Calculated properties

crystal & space group & theory & result & experimental value \\
\hline
CuTaTe2 & P21/m & r²SCAN & hull distance 54 meV per atom; E$_{coh}$ 4.38 eV atom⁻¹; total DOS at the Fermi energy 0.31 per eV per atom; bare Sommerfeld coefficient 2.88 mJ/(mol K²); mass density 9.25 g/cm^3; energy of formation including the spin-orbit interaction -0.279 eV atom⁻¹ & - \\
Ba$_{6}$SbS$_{2}$Cl$_{3}$ & C2/m & r²SCAN+rVV10 & hull distance 38 meV per atom; E$_{coh}$ 4.40 eV atom⁻¹; total DOS at the Fermi energy 0.35 per eV per atom; bare Sommerfeld coefficient 9.8 mJ/(mol K²); mass density 4.54 g/cm^3; energy of formation including the spin-orbit interaction -2.212 eV atom⁻¹ & - \\
Ga$_{2}$Ca$_{3}$Si$_{4}$ & C2/m & r²SCAN & hull distance 30 meV per atom; E$_{coh}$ 3.87 eV atom⁻¹; total DOS at the Fermi energy 0.33 per eV per atom; bare Sommerfeld coefficient 7.11 mJ/(mol K²); mass density 3.27 g/cm^3 & - \\
high-temperature cubic SnNi$_{3}$ & - & r²SCAN & hull distance 56 meV per atom; E$_{coh}$ 4.38 eV atom⁻¹; total DOS at the Fermi energy 0.65 per eV per atom; bare Sommerfeld coefficient 6.16 mJ/(mol K²); mass density 9.71 g/cm^3; energy of formation including the spin-orbit interaction -0.077 eV atom⁻¹ & SnNi3 (LT, P63/mmc): formation enthalpy -99.6 kJ/mol, or -0.258 eV/atom (298 K, nominal composition Ni0.74Sn0.26, tin solution calorimetry); SnNi3 (P63/mmc): Sommerfeld coefficient 9 mJ/(mol K²) (from the heat capacity, on a polycrystal) \\